Computed values

[r2SCAN+rVV10] Y₄Bi₂PSe (P2/m): ε2 at 0.5 eV excluding the intraband (Drude) term = 1.7, ε2 at 0.75 eV excluding the intraband (Drude) term = 2.3, ε2 at 1 eV excluding the intraband (Drude) term = 5.9, ε2 at 1.25 eV excluding the intraband (Drude) term = 6.3, ε2 at 1.5 eV excluding the intraband (Drude) term = 8.1, ε2 at 2 eV excluding the intraband (Drude) term = 7.8
[r²SCAN] intermetallic Hf₂Ir₃Pt₃ (Pmmm): hafnium electric field gradient (EFG) asymmetry parameter = 0.87
[r²SCAN] Ca3Au4Zn4 (Immm) (remark: metallic, and in good metals electrons carry most of the heat): ratio of bulk to shear moduli (K/G) = 3.28, longitudinal wave velocity = 3.47 km s⁻¹, sound velocity vT (shear mode) = 1.62 km s⁻¹, Debye sound velocity vD = 1.82 km s⁻¹, Debye temperature (ΘD) = 198 K, minimum lattice thermal conductivity = 0.50 W/(m K)
[HSE06+SOC] In₂GeTe (I4̄2d), p-type conduction: Seebeck coefficient at 600 K and a carrier concentration of 1e+18 cm⁻³ = 428 μV/K, Seebeck coefficient at 600 K and a carrier concentration of 1e+19 cm⁻³ = 336 μV/K, Seebeck coefficient at 600 K and a carrier concentration of 1e+20 cm⁻³ = 171 μV/K, Seebeck coefficient at 600 K and a carrier concentration of 1e+21 cm⁻³ = 66 μV/K
[GGA-PBEsol] Cr4SiN3 (P63/mmc) (remark: not the ground state; doubtful): ΔHf = -0.49 eV per atom
[HSE] CdSb2S3Br2 (C2/m): theoretical bandgap energy = 2.14 eV
[r2SCAN+rVV10] C₃₄H₃₂N₂S₂ (P1̄): E(VB) − E(VB−1) = 0.41 eV
[r2SCAN+U] Ba₂Ni₂ClF₇ (P2₁/m): average self-force constant of Ba = 97 N/m, average self-force constant of Ni = 226 N/m, average self-force constant of Cl = 65 N/m, average self-force constant of F = 96 N/m
[r²SCAN] intermetallic Ce₂Ni₅Zn₂ (R3̄m): number of electrons in occupied 3d states per Zn atom = 9.9, occupied Zn 3d band center relative to the Fermi level = -7.54 eV
[HSE06+SOC] ordered ZnGe₀.₅Si₀.₅As₂ (I4̄): intrinsic Seebeck coefficient at 900 K with DOS scattering = -476 μV/K
[rev-vdW-DF2] NbMoS3Se (P1), Sb substituting for Se, 1 in 6: DOS within ~0.4 eV of EF = 0.444 states/eV per atom
[r2SCAN shifted to the HSE06 gap] anti-B-sesquioxide-type magnesium nitride (C2/m): refractive index along the b axis at 589 nm = 2.23, refractive index n for 589 nm light polarised at 25° to the c axis = 2.30, refractive index n at 15° from [100] (λ = 589 nm) = 2.38; vs experiment: Mg3N2 (Ia-3): refractive index = 2.3 (film, at 886 nm, spectroscopic ellipsometry)
[r2SCAN with HSE06 band edges] Al₂Ge₂O₇ (C2/c), point defect F_O, site 4e at 0 0.67 0.25, in the growth that favours it most: formation energy E_f of the defect with charge +1 for a Fermi level at the top of the valence band = -1.66 eV, formation energy E_f of the defect with charge 0 for a Fermi level at the top of the valence band = 2.65 eV, formation energy E_f of the defect with charge -1 for a Fermi level at the top of the valence band = 6.06 eV
[r²SCAN] palladium tin antimonide (Pd₄SnSb₃) (Imm2), antimony-121 Mössbauer spectra: ⟨δ⟩ relative to InSb = -0.31 mm/s
[r²SCAN] cobalt copper antimonide (CoCuSb₂) (P3̄m1): ε2 at 0.5 eV excluding the intraband (Drude) term = 48, ε2 at 0.75 eV excluding the intraband (Drude) term = 31, ε2 at 1 eV excluding the intraband (Drude) term = 27, ε2 at 1.25 eV excluding the intraband (Drude) term = 22, ε2 at 1.5 eV excluding the intraband (Drude) term = 25, ε2 at 2 eV excluding the intraband (Drude) term = 20
[r²SCAN] Au₂CuSbS₄ (I4̄2m), on the lattice of Ag2CuSbS4: ⟨dNN⟩ = 2.377 Å, average distance from the Au site to its 4 nearest neighbors = 2.509 Å